Simulation summary

* BaRh2In (No. 194), (10-10) face, 4.0 Å thick: PBEsol+DMFT electronic specific-heat coefficient γ 14.424 mJ/(mol K²)
* LaScRh (No. 129): PBEsol+DMFT electronic specific-heat coefficient γ 9.456 mJ/(mol K²)
* MgTiAu2 (No. 194), same cell size and shape as MgScAu2: PBEsol+DMFT electronic specific-heat coefficient γ 11.272 mJ/(mol K²)
* Ca2Rh3As (No. 166), ε_biax = +0.5% in the (0001) plane: PBEsol+DMFT electronic specific-heat coefficient γ 8.556 mJ/(mol K²)
* Pd3S2 (No. 155), (0001) face, 10.3 Å thick: PBEsol+DMFT electronic specific-heat coefficient γ 4.990 mJ/(mol K²)
* C54-titanium disilicide (TiSi2): PBEsol+DMFT electronic specific-heat coefficient γ 2.868 mJ/(mol K²) [expt.: Sommerfeld coefficient = 3.36 mJ/(mol K²) (from 1.6 to 22 K, from the heat capacity, on a single crystal)]
* FeCo7 (No. 187): PBEsol+DMFT electronic specific-heat coefficient γ 98.88 mJ/(mol K²)
* CoFe7 (Fm-3m): PBEsol+DMFT electronic specific-heat coefficient γ 62.280 mJ/(mol K²)
* Zr3Ti2Ag (No. 123), (110) face, 6.5 Å thick: PBEsol+DMFT electronic specific-heat coefficient γ 23.664 mJ/(mol K²)
* CrPt3 (No. 194), same cell size and shape as CrCo3: PBEsol+DMFT electronic specific-heat coefficient γ 13.588 mJ/(mol K²)
* Cu2SiSe4 (No. 121), (101) face, 9.5 Å thick: PBEsol+DMFT electronic specific-heat coefficient γ 8.218 mJ/(mol K²)
* TaRhZn2 (No. 35): PBEsol+DMFT electronic specific-heat coefficient γ 2.768 mJ/(mol K²)
* CoAgCu3 (No. 160): PBEsol+DMFT electronic specific-heat coefficient γ 55.50 mJ/(mol K²)
* Fe3CoB2 (No. 42): PBEsol+DMFT electronic specific-heat coefficient γ 83.64 mJ/(mol K²)
* Sc2TiInN (No. 123): PBEsol+DMFT electronic specific-heat coefficient γ 11.445 mJ/(mol K²)
* Zr3VC2N2 (No. 187): PBEsol+DMFT electronic specific-heat coefficient γ 9.024 mJ/(mol K²)